r2SCAN+rVV10 gives C<sub>5</sub>H<sub>9</sub>LuN<sub>2</sub>O<sub>8</sub> in C222<sub>1</sub>, orthorhombic a slope of E<sub>g</sub> versus pressure of -27.1 meV/GPa, a calculated ∂E<sub>g</sub>/∂(ln V) of 1.26 eV, a calculated a<sub>V</sub> (lowest direct gap) of 1.06 eV and a bulk modulus B of 46.5 GPa. r2SCAN predicts that Ag2 O2 Zn1 in P4<sub>3</sub>2<sub>1</sub>2, tetragonal has a slope of E<sub>g</sub> versus pressure of 16.2 meV/GPa, a calculated ∂E<sub>g</sub>/∂(ln V) of -1.65 eV, a calculated a<sub>V</sub> (lowest direct gap) of -1.65 eV and a bulk modulus B of 102 GPa. r2SCAN predicts that C4 Co1 O4 Rb1 in C2/c, monoclinic has a slope of E<sub>g</sub> versus pressure of -29.0 meV/GPa, a calculated ∂E<sub>g</sub>/∂(ln V) of 0.30 eV, a calculated a<sub>V</sub> (lowest direct gap) of 0.31 eV and a bulk modulus B of 10.2 GPa. r2SCAN+rVV10 gives C<sub>9</sub>H<sub>9</sub>ClCuN<sub>5</sub> in P-1, triclinic a slope of E<sub>g</sub> versus pressure of -165 meV/GPa, a calculated ∂E<sub>g</sub>/∂(ln V) of 2.33 eV, a calculated a<sub>V</sub> (lowest direct gap) of 2.37 eV and a bulk modulus B of 14.1 GPa. r2SCAN predicts that alpha-Mg2V2O7 in P21/c has a slope of E<sub>g</sub> versus pressure of 13.7 meV/GPa, a calculated ∂E<sub>g</sub>/∂(ln V) of -1.38 eV, a calculated a<sub>V</sub> (lowest direct gap) of -1.37 eV and a bulk modulus B of 101 GPa. r2SCAN+U gives Fe1 Hf1 O6 Sb1 in P4<sub>2</sub>nm, tetragonal a slope of E<sub>g</sub> versus pressure of 17.1 meV/GPa, a calculated ∂E<sub>g</sub>/∂(ln V) of -3.58 eV, a calculated a<sub>V</sub> (lowest direct gap) of -3.54 eV, a d(log moment)/d(log volume) of 0.03 and a bulk modulus B of 209 GPa. r2SCAN predicts that Mg3 Mo1 N4 in C2/m, monoclinic has a slope of E<sub>g</sub> versus pressure of -69.1 meV/GPa, a calculated ∂E<sub>g</sub>/∂(ln V) of 7.06 eV, a calculated a<sub>V</sub> (lowest direct gap) of 3.80 eV and a bulk modulus B of 102 GPa. r2SCAN+rVV10 predicts that ZrGeTeSe3 in Cmc21 has a slope of E<sub>g</sub> versus pressure of -81.9 meV/GPa, a calculated ∂E<sub>g</sub>/∂(ln V) of 2.04 eV, a calculated a<sub>V</sub> (lowest direct gap) of 2.47 eV and a bulk modulus B of 24.9 GPa. r2SCAN gives Cl1 La1 Nb2 O6 in Pnma, orthorhombic a slope of E<sub>g</sub> versus pressure of 14.8 meV/GPa, a calculated ∂E<sub>g</sub>/∂(ln V) of -1.65 eV, a calculated a<sub>V</sub> (lowest direct gap) of -1.65 eV and a bulk modulus B of 111 GPa. r2SCAN+rVV10 predicts that H2 S1 in Pbcm, orthorhombic has a slope of E<sub>g</sub> versus pressure of -312 meV/GPa, a calculated ∂E<sub>g</sub>/∂(ln V) of 2.60 eV, a calculated a<sub>V</sub> (lowest direct gap) of 2.98 eV and a bulk modulus B of 8.3 GPa. r2SCAN+U gives CrTi5(PO4)6 in P1 a slope of E<sub>g</sub> versus pressure of 17.4 meV/GPa, a calculated ∂E<sub>g</sub>/∂(ln V) of -2.59 eV, a calculated a<sub>V</sub> (lowest direct gap) of -2.69 eV, a d(log moment)/d(log volume) of 0.12 and a bulk modulus B of 149 GPa. When Ge1 Se1 (Pnma) is measured, the bulk modulus is 37.9 GPa. r2SCAN+rVV10 gives Ge1 Se1 in R-3m, rhombohedral a slope of E<sub>g</sub> versus pressure of -223 meV/GPa, a calculated ∂E<sub>g</sub>/∂(ln V) of 5.08 eV, a calculated a<sub>V</sub> (lowest direct gap) of 3.75 eV and a bulk modulus B of 22.8 GPa. r2SCAN predicts that Cu1 F1 Se1 Sn1 in P4/nmm, tetragonal has a slope of E<sub>g</sub> versus pressure of 11.4 meV/GPa, a calculated ∂E<sub>g</sub>/∂(ln V) of -0.80 eV, a calculated a<sub>V</sub> (lowest direct gap) of -4.73 eV and a bulk modulus B of 70.3 GPa.